## ordered ScSBr0.5I0.5 (Pmm2)
rVV10 results
volume: 27.6 Å³/atom

## ordered Ga0.75Al0.25N (R3m)
CHGNet 0.3.0 (machine-learned potential) results
volume: 11.4 Å³/atom

## Mg5CuAu4 (P4/mmm)
r2SCAN results
volume: 17.1 Å³/atom

## SiBCP (R3m)
r2SCAN+rVV10 results
volume: 11.2 Å³/atom

## Ba4Cd (I4/m)
PET-OMat-S (machine-learned potential) results
volume: 53.5 Å³/atom

## thorium oxide selenide (P4/nmm)
rVV10 results
volume: 19.9 Å³/atom
experiment: volume 19.10 Å³/atom (diffraction)

## K3BiSe3 (P2_13)
r2SCAN+rVV10 results
volume: 32.5 Å³/atom
experiment: volume 32.79 Å³/atom (100 K, diffraction)

## Ga4Sb3P (P-43m)
mBEEF results
volume: 26.4 Å³/atom

## Na2TiCl6 (P-3m1)
r2SCAN+U+rVV10 results
volume: 23.8 Å³/atom

## ordered Pt2Al1.5In1.5 (Cm)
HSE06 results
volume: 17.9 Å³/atom

## SnGe2 (Imm2)
optB88-vdW results
volume: 28.2 Å³/atom

## Pt2CdGa (P4/mmm)
AM05 results
volume: 15.6 Å³/atom